[r²SCAN+rVV10] tetragonal PtS, -1.5% (001) biaxial strain: cell volume per atom = 18.2 Å³ per atom; vs expt.: unstrained PtS (P42/mmc): volume = 18.36 Å³/atom (diffraction)
[DFT (r2SCAN)] Th₂Zr₄H₁₃ [Imm2]: crystal density = 7.28 g/cm^3, energy relative to the most stable decomposition products = 34 meV per atom, atomization energy per atom = 3.99 eV atom⁻¹, DOS at the Fermi level = 0.36 per eV per atom
[revPBE] h-BN: theoretical bandgap energy = 3.58 eV; vs expt.: band gap = 6.4 eV (hexagonal, approximate)
[DFT (r2SCAN)] CsGaTeSe [Immm]: magnetic moment per atom = 0.00 μB/atom
[DFT (r2SCAN)] NaSb [P4/mmm]: smallest principal plasma frequency ħω_p = 2.87 eV, solar absorptance of a flat surface = 28 %, plasmonic figure of merit −ε′/ε″ at 555 nm = 9.30, R at 555 nm = 70 %, reflectivity difference ΔR between polarisations at λ = 555 nm = 77 points
[DFT (PBEsol)] Al₂AsSb [P4̄m2], +2% (001) biaxial strain: unit-cell edge length a = 4.269 angstrom, c lattice constant = 5.797 angstrom, crystal density = 3.940 g/cm^3, mean nearest-neighbour distance = 2.551 angstrom, shortest center-to-vertex distance in the Sb coordination polyhedron = 2.643 angstrom, distance from Sb to its farthest first-shell neighbor = 2.643 angstrom
[DFT (r2SCAN)] GdIr₂Si₂ [P4/nmm]: crystal density = 11.87 g/cm^3, energy relative to the most stable decomposition products = 33 meV per atom, atomization energy per atom = 6.64 eV atom⁻¹, DOS at the Fermi level = 0.41 per eV per atom
[AM05] hexagonal close-packed Y: density of states within about 0.2 eV of the Fermi energy = 1.944 states/eV per atom, ⟨vF⟩ = 2.607 10⁵ m/s
[DFT (PBE)] HfZrNbNiSi4 [P1], 2 + 2 superlattice: mean nearest-neighbour (NN) distance of zirconium for a coordination number of 8 = 2.818 angstrom
[DFT (r2SCAN)] PdGeS₃ [Pmma], temperature: 300, carriers: holes, doping: 19: AMSET-calculated p-type mobility at 300 K along the axis with the second-highest mobility = 43 cm²/(V s), fraction of hole scattering due to polar phonons in the pure crystal at 300 K = 88 %, 1/τ_POP (holes, pure crystal, 300 K) = 38.1 per ps, AMSET carrier mobility at a p-type doping level of 10¹⁹ cm⁻³ and T = 300 K = 46 cm²/(V s), p-type conductivity at p = 10¹⁹ cm⁻³ and 300 K (AMSET) = 74 S/cm, dimensionless figure of merit at 300 K, optimized over hole concentration, for an assumed phonon thermal conductivity = 0.22
[DFT (r2SCAN)] LiAl₃ [P4/mmm]: intrinsic resistivity at 300 K = 6.7 μΩ·cm
[r²SCAN+rVV10] RbCr3As3 [P21/m]: crystal density = 4.81 g/cm^3, energy relative to the most stable decomposition products = 135 meV per atom, atomization energy per atom = 3.33 eV atom⁻¹, DOS at the Fermi level = 0.31 per eV per atom